Q: What does r2SCAN give for BaPtIn2 (Cmcm)?
A: The net moment is 0.0 μB/atom.

Q: What does HSE06 give for LiInNpBr6 (P-31c)?
A: The calculated least direct gap is 1.57 eV.

Q: What does r²SCAN+rVV10 give for CuF2 (P4122)?
A: The largest atomic moment is 0.72 μB, the magnetisation is 0.00 T and the lead of parallel spins over the best other order is -87.1 meV per magnetic atom.
Experiment gives CuF2 (monoclinic distorted rutile, P21/c) an ordered moment of 0.75 μB (for Cu, neutron powder diffraction).

Task: estimate the r²SCAN+rVV10 with HSE06 band edges result for R-3 ScCl3(0001) on R-3 NaBiO3(0001).
Answer: valence offset (film less substrate) -1.65 eV and conduction offset (film less substrate) 0.866 eV